First-principles data

C11H12N4 [C2/c] was studied in HSE06, where its calculated minimum direct band gap equals 4.76 eV and its calculated E_gap with SO coupling equals 4.64 eV.

Cs2CeSnSe4 [P2/m] was studied in HSE06, where its calculated minimum direct band gap equals 0.79 eV, its calculated E_gap with SO coupling equals 0.72 eV and its calculated direct gap E_g,dir with spin-orbit coupling included equals 0.72 eV.

Within HSE06, C11H8Br3HgN3O [C2/m] is found to have a calculated minimum direct band gap of 2.83 eV, a calculated E_gap with SO coupling of 2.83 eV and a calculated direct gap E_g,dir with spin-orbit coupling included of 2.85 eV.

Within HSE06, K2DyNpO6 [Fm-3m] (remark: 4f levels left out) is found to have a calculated minimum direct band gap of 3.10 eV, a calculated E_gap with SO coupling of 2.75 eV and a calculated direct gap E_g,dir with spin-orbit coupling included of 2.75 eV.

La3YSe6 [Pnnm] was studied in HSE06, where its calculated minimum direct band gap equals 1.08 eV and its calculated E_gap with SO coupling equals 1.02 eV.

Within HSE06, Mg2ZnMnO4 [I-42m] is found to have a calculated minimum direct band gap of 2.67 eV.

CaCu2S2 [P-3m1] was studied in r2SCAN, where its calculated minimum direct band gap equals 1.62 eV.

Within HSE06, InBO3 [P-31c] is found to have a calculated minimum direct band gap of 5.09 eV, a calculated E_gap with SO coupling of 4.56 eV, a ρ of 5.47 g cm⁻³ and a decomposition energy ΔE_d (compound minus competing phases) of 22 meV per atom. In experiments on InBO3 (R-3c), the band gap is 5.4 eV (powder).

Within HSE06, stannite-type Cu2CoGeS4 is found to have a calculated minimum direct band gap of 1.93 eV.

Within HSE06, PbIn2UCl8 [P2/m] is found to have a calculated minimum direct band gap of 2.37 eV.

orthorhombic Cd2SnO4 was studied in HSE06, where its calculated minimum direct band gap equals 2.12 eV.

Within r2SCAN+rVV10, Cs2EuBr2Cl2 [I4/mmm] is found to have a calculated minimum direct band gap of 1.09 eV.

Ba4MnTaO8 [Cmmm] was studied in HSE06, where its calculated minimum direct band gap equals 3.12 eV and its calculated E_gap with SO coupling equals 2.67 eV.

Sr4BiAsO [I4mm] was studied in GW (G₀W₀@r2SCAN), where its calculated minimum direct band gap equals 2.22 eV, its quasiparticle weight at the valence band maximum equals 0.77, its Z factor at the conduction band edge equals 0.79, its calculated E_gap with SO coupling equals 1.76 eV and its calculated direct gap E_g,dir with spin-orbit coupling included equals 1.82 eV.

rock-salt AgBr [Fm-3m] was studied in HSE06, where its calculated minimum direct band gap equals 3.87 eV and its calculated E_gap with SO coupling equals 1.91 eV. As measured, it has a band gap of 2.6 eV (NaCl structure, 298 K). As measured, AgBr (phase not stated) has a smallest direct gap of 4.44 eV (4.2 K, exciton peak plus binding energy, optical absorption).

Tl3Mn2SnCl9 [P-3m1] was studied in HSE06, where its calculated minimum direct band gap equals 3.67 eV and its calculated E_gap with SO coupling equals 3.21 eV.